Calculated properties

r2SCAN run on KCu4MgV3O13 (space group #11) finished: energy above hull = 12 meV/atom, cohesive energy = 5.09 eV/atom, density = 4.28 g/cm³
r²SCAN+rVV10 run on BaSr2Pd (space group #63) finished: volume = 40.8 Å³ per atom
SCAN+rVV10 run on SnPb2Si (space group #160) finished: density of states within about 0.4 eV of the Fermi level = 0.175 states/eV per atom
r²SCAN+rVV10 run on InAl2Br8 (space group #12) finished: hole mass (along b) = 5.0 m_e, hole mass (at 15° from a) = 6.7 m_e, hole mass (at 15° from the normal to the ab plane) = 44 m_e
r²SCAN+SOC run on SrLaF5 (space group #15) finished: volume = 15.1 Å³ per atom
r2SCAN run on Ba8IrAg2Au (space group #10) finished: resistivity times mean free path along worst axis = 58.0 ×10⁻¹⁶ Ω m²
HSE06 run on Fe5Pt4Pd (space group P2/m), (110) surface, 9.2 Å film finished: magnetic moment = 1.86 μB per atom
r2SCAN run on orthorhombic silver indium sulfide, S 2p core electrons, reference: 2H-TaS2, in space group 194 finished: binding energy from the valence band top = 161.21 eV, binding energy shift = 0.40 eV, initial state part of the shift = -0.06 eV, screening part of the shift = 0.46 eV
r2SCAN run on Sc7BCl12 (space group #146) finished: nearest neighbours (Sc–B) = 2.32 Å, nearest neighbours (Sc–Cl) = 2.52 Å
r²SCAN + spin-orbit coupling run on Sr2SnTe3 (space group #71), free carriers (electrons) finished: Seebeck coefficient at 900 K (doping 1e+18 per cm³) = -618 μV/K, Seebeck coefficient at 900 K (doping 1e+19 per cm³) = -423 μV/K, Seebeck coefficient at 900 K (doping 1e+20 per cm³) = -229 μV/K, Seebeck coefficient at 900 K (doping 1e+21 per cm³) = -58 μV/K
r2SCAN run on Y2Ni3 (space group Immm) finished: unscreened plasma energy of free electrons = 3.27 eV, least unscreened plasma energy over polarisations = 2.93 eV, lowest plasmon = 12.93 eV, plasmonic quality −ε1/ε2 at 633 nm = 0.15, sunlight absorbed by an opaque piece = 41 %, daylight through a 10 nm film = 22 %
r2SCAN run on L10 MnIr (space group #123) finished: volume = 13.6 Å³ per atom; vs experiment: volume = 13.53 Å³/atom (diffraction)